Simulation summary

Sr2ZrO2Se2 (I4/mmm), on the lattice of Sr2ZrO2S2; HSE06; computed smallest direct gap 2.689 eV; median energy of the optical transitions 7.421 eV
tetragonal BaTiO3 (P4mm), Ti vacancy; r2SCAN with HSE06 band edges (remark: By its imaginary polar vibration the perfect crystal would distort at 0 K, and these numbers are for the undistorted form); zero phonon line (electron capture at charge +1) 2.29 eV; relaxation energy (electron capture at charge +1) 1.15 eV; mean phonon energy (electron capture at charge +1) 95 meV; classical barrier to nonradiative capture (electron capture at charge +1) 0.29 eV; emission peak if radiative (electron capture at charge +1) 1.15 eV
δ-BiB3O6; HSE06; computed band gap 5.37 eV; vs experiment: BiB3O6 (C2): band gap 4.55 eV (single crystal)
CoMnCrO4 (P4122), at 600 K; r2SCAN+U; lattice thermal conductivity 14 W/(m K); isotopically pure lattice thermal conductivity 14 W/(m K); lattice thermal conductivity in 100 nm grains 8.7 W/(m K); lattice thermal diffusivity 3.8 mm²/s; isochoric heat capacity 3.69 MJ/(m³ K); heat capacity weighted anharmonic linewidth percent of frequency 1.2
potassium lead plutonium telluride K2PbPuTe4 (P2/m); r2SCAN+rVV10 shifted to the HSE06 gap; refractive index at 589 nm (at 35° from c) 2.65; refractive index at 589 nm (at 53° from a) 3.03; refractive index at 589 nm (along b) 3.19
CsAgBr2 (P4/nmm); GGA-PBEsol; lattice constant a 5.198 Å; lattice constant c 10.13 Å; density 4.860 g/cm³; mean distance to the nearest neighbour 2.889 Å
Ca5As2OS (Cmc2_1); r²SCAN; electrons per atom (filled shells, S 3p) 5.4; band centre from the valence band top (filled shells, S 3p) -3.30 eV
gamma′-Fe4N (Pm-3m), (110) surface, ending in Fe2N over 2 Fe; r²SCAN; work function 3.90 eV
TaO2 (P21/c); HSE06; computed band gap 0.94 eV; vs experiment: TaO2 (P42/mnm): band gap 0.3 eV (film, spectroscopic ellipsometry)
C6H8CoO4 (C2/c); r2SCAN+rVV10 (remark: without LO-TO splitting); highest zone-center phonon frequency 3106 cm-1
TmTl(110)/CdZnTe2(100) [zincblende (110)] Schottky contact; r2SCAN+rVV10 with HSE06 band edges (remark: this method failed a lab check: a barrier's change between two metals on one substrate; 4f levels left out); electron barrier 0.322 eV; hole barrier 1.21 eV
intermetallic FeNi4Pt3 (Immm); r²SCAN; nearest neighbours (Ni–Ni) 2.52 Å; nearest neighbours (Ni–Pt) 2.56 Å; nearest neighbours (Fe–Pt) 2.62 Å
lithium lutetium ruthenium oxide LiLu2RuO6 (P2_1/c); SevenNet-l3i5 (machine-learned potential) (remark: without LO-TO splitting); highest zone-center phonon frequency 657 cm-1
cadmium zinc oxide Cd2ZnO3 (Imm2); r²SCAN; mean on site force constant (Cd) 148 N/m; mean on site force constant (Zn) 158 N/m; mean on site force constant (O) 167 N/m
palladium bismuth telluride Pd5BiTe (P4/mmm); r²SCAN; field gradient Vzz (Bi) -4.86 ×10²¹ V/m²; field gradient's asymmetry (Bi) 0.00; quadrupole coupling size (Bi) 49.6 MHz; highest NQR line (Bi) 8.26 MHz; field gradient Vzz (Te) 13.3 ×10²¹ V/m²; field gradient's asymmetry (Te) 0.00
strontium tantalum oxide Sr3Ta2O8 (C2/m), no spin; HSE06; formation energy -3.04 eV/atom